First-principles data

According to r²SCAN+U, Zn2Fe(PO4)2 [P-1] has a NV (300 K) of 1.5e+21 cm⁻³, an E(VB) − E(VB−1) in the spin channel of the valence-band maximum of 1.68 eV and an absolute VBM↑–VBM↓ separation of 1.25 eV.
According to HSE06, KNbOI4 [C2] has a calculated smallest direct band-gap energy Eg,dir of 1.74 eV, a crystallographic density Dx of 4.14 g/cm³ and an E_hull (compound itself excluded from the hull) of 16 meV per atom.
According to PBEsol, Ca6SiGeO2 [Imm2] has a calculated energy gap of 0.0 eV. Experiment gives Ca6SiGeO2 (alloy, Pnma) a band gap of 0.84 eV (diffuse reflectance).
At the r²SCAN+rVV10 level, RbGa3Br8 [C2/m] shows a minimum Ga–Br interatomic distance of 2.32 Å and a minimum Rb–Br interatomic distance of 3.44 Å.
According to r²SCAN+U, BaFeRhO6 [P312] has an effective mass of electrons of 26.00 m_0.
According to r²SCAN+rVV10, Tl3Sb2AsTe6 [C2/m] has an avg. Bader charge (Tl) of 0.42 e, an avg. Bader charge (Sb) of 0.65 e, an avg. Bader charge (As) of 0.28 e and an avg. Bader charge (Te) of -0.47 e.
At the r2SCAN level, Sc4SiTe3 [I4/mmm] shows a real dielectric function ε1(633 nm) of 6.4 and an imaginary relative permittivity (2nk) at 633 nm of 9.7.
According to HSE06, a S antisite on the Ge site (S(Ge)) in GeS2 [I-42d] has an E(−2/−1) - E_VBM of 2.35 eV and an E_CBM - E(−2/−1) of 1.35 eV.
At the r²SCAN+U level, Fe4(SeO3)3(SeO4)3 [P-1] shows a largest atomic magnetic moment of 4.04 μ_B, a saturation magnetization of 0.00 T and a FM stabilisation energy against the most favourable competing order of -21 meV per magnetic atom.
According to r²SCAN shifted to the HSE06 gap, LaScS3 [Pnma] has a direct absorption onset at α = 1 μm⁻¹ of 2.96 eV, a calculated absorption edge offset above Eg of 0.17 eV, a direct absorption onset at α = 10 μm⁻¹ of 3.34 eV, an α_dir(589 nm) of 0.00 per μm and a maximum theoretical PV efficiency for a 0.5-micrometer-thick absorber (direct absorption only) of 5.2 %.
At the r2SCAN level, ZrTa(PO4)3 [R3c] (remark: signs depend on the cell's orientation) shows a Pockels coefficient r33 of 1.14 pm/V, a Pockels coefficient r22 of -0.40 pm/V, a Pockels coefficient r13 of -0.15 pm/V and a Pockels coefficient r51 of 0.07 pm/V.
At the r²SCAN+rVV10 level, NiC2N2H4S4 [P2_1/c] shows an electric field gradient Vzz at Ni of -17.7 ×10²¹ V/m², a ηQ(Ni) of 0.09, a magnitude of CQ(Ni) of 69.3 MHz and a position of the highest-frequency peak in the nickel NQR spectrum of 34.7 MHz.
According to r²SCAN+U, SrFeTeO6 [C2] (at 300 K) has a lattice contribution to the thermal conductivity along a within one grain of size 100 nm of 5.6 W m⁻¹ K⁻¹, a κL along b in a single 100 nm grain of 5.1 W m⁻¹ K⁻¹ and an intragranular κ_lat along the c axis (grain size 100 nm) of 2.8 W m⁻¹ K⁻¹.
According to r²SCAN+U shifted to the HSE06 gap, Cs2Li2NiF6 [C2/m] has a direct absorption onset at α = 1 μm⁻¹ of 7.03 eV, a calculated absorption edge offset above Eg of 1.14 eV, a direct absorption onset at α = 10 μm⁻¹ of 8.15 eV, an α_dir(589 nm) of 0.00 per μm and a maximum theoretical PV efficiency for a 0.5-micrometer-thick absorber (direct absorption only) of 0.0 %.
According to PBE+D3, ZnAl2O4 spinel has an E_f of -2.7 eV per atom. As measured, it has a formation enthalpy of -2071.1 kJ/mol (cubic, 298 K).
According to MS-B86bl, neutral interstitial H (H(i)) in Mg3Y2Si3N8 [Pm] (32-atom cell, from the pure elements) (remark: doubtful: it includes the strain energy of another functional's geometry) has a defect formation enthalpy ΔHf of 0.9 eV.